| formula | space group | case | method | remark | result | measured |
|---|---|---|---|---|---|---|
| LiAg3O2 | Ibam | - | DFT-r2SCAN | - | E_hull 0.0 meV atom⁻¹; cohesive energy of the solid 3.31 eV/atom; mass per unit volume 7.18 g cm⁻³ | density = 7.04 g/cm³ |
| Al2MgBa2As4 | No. 12 | (20-1) face, outermost layer a half layer of Mg, subsurface As | r²SCAN+rVV10 | - | displacement of surface magnesium atoms away from the middle of the slab -0.73 Å | - |
| Al7O2F17 | No. 15 | - | DFT-r2SCAN | - | mean atomic volume 11.2 Å^3/atom | - |
| NdOF | No. 62 | evaluated at temperature T = 300 K | DFT-r2SCAN | - | κ_L along a 1.9 W m-1 K-1; κ_L along b 2.5 W m-1 K-1; κ_L along c 2.5 W m-1 K-1 | - |
| KAg3HfS4 | P-43m | - | r²SCAN+rVV10 | - | electron DOS effective mass 0.34 mₑ; electron effective density of states (Nc) at 300 K 5e+18 cm⁻³; energy of the next conduction band above the lowest one 1.27 eV; m_h* 0.90 mₑ; hole DOS effective mass 2.2 mₑ; effective density of states at the valence band edge at 300 K 8.1e+19 cm⁻³ | - |
| R-3m KHoS2(10-11) on I-42d AgAlS2(110) | - | - | r²SCAN+rVV10 with HSE06 band edges | 4f levels left out | valence-band edge of KHoS2 above that of AgAlS2 -0.27 eV; conduction-band edge of KHoS2 above that of AgAlS2 -0.28 eV | - |
| PtZrGe | No. 62 | - | DFT-PBEsol | - | mean atomic volume 16.8 Å^3/atom | volume = 16.91 Å³/atom (295 K, diffraction) |
| W2LuLiO8 | No. 13 | - | DFT-r2SCAN | - | magnitude of e²qQ/h at the Lu site 1060 MHz; highest zero-field quadrupole resonance frequency of the Lu nuclei 215 MHz; tungsten electric field gradient (V_zz) 23.4 ×10²¹ V/m²; η_Q(W) 0.84 | - |
| CoSO4 | Pmn21 | - | r²SCAN+U shifted to the HSE06 gap | - | direct absorption onset at α = 1 μm⁻¹ 5.07 eV; calculated offset of the absorption onset above the band gap 0.36 eV; direct absorption onset at α = 10 μm⁻¹ 5.65 eV; optical absorption coefficient for vertical transitions at a wavelength of 589 nm 0.00 per μm; limiting efficiency of a 0.5-micrometre-thick solar cell based on the direct absorption spectrum 0.0 % | - |
| Sc6GeS4 | No. 63 | - | DFT-r2SCAN | - | elastic stiffness C11 165 GPa; elastic stiffness C12 74.6 GPa; elastic stiffness C13 59.9 GPa; elastic stiffness C22 148 GPa; elastic stiffness C23 66.4 GPa; elastic stiffness C33 160 GPa | - |
| Bi4Ni | No. 125 | - | r²SCAN+rVV10 | - | nickel electric field gradient (V_zz) -2.70 ×10²¹ V/m²; η_Q(Ni) 0.00; magnitude of e²qQ/h at the Ni site 10.6 MHz; highest zero-field quadrupole resonance frequency of the Ni nuclei 5.30 MHz; bismuth electric field gradient (V_zz) -13.2 ×10²¹ V/m²; η_Q(Bi) 0.92 | - |
| IrPtZn2 | P4/mmm | - | DFT-r2SCAN | - | lightness in the CIE L*a*b* color space 80; CIELAB a* -2; b* (CIELAB color) 6; CIELAB chroma C* 6 | - |
| Sr4Au4AsPBi2 | No. 156 | - | PET-MAD-S 1.6 (machine-learned potential) | - | mean atomic volume 27.1 Å^3/atom | - |
| ZnIn2Ga | P4/mmm | - | DFT-r2SCAN | - | unscreened intraband plasma energy 10.12 eV; smallest principal Drude plasma energy ħω_p 9.71 eV; lowest-energy plasmon 11.73 eV; plasmonic FOM (−Re ε/Im ε) at 633 nm 3.2; solar absorptance α_s (opaque) 8 %; VLT (10 nm film) 12 % | - |
| Zn6V | No. 225 | - | DFT-r2SCAN | - | lightness in the CIE L*a*b* color space 71; CIELAB a* 5; b* (CIELAB color) -4; CIELAB chroma C* 6 | - |
| cubic Al(111) on top of rhombohedral Al4C3(0001) | - | - | r²SCAN+rVV10 | this method failed a lab check: work of separation | W_sep 0.931 J/m2 | - |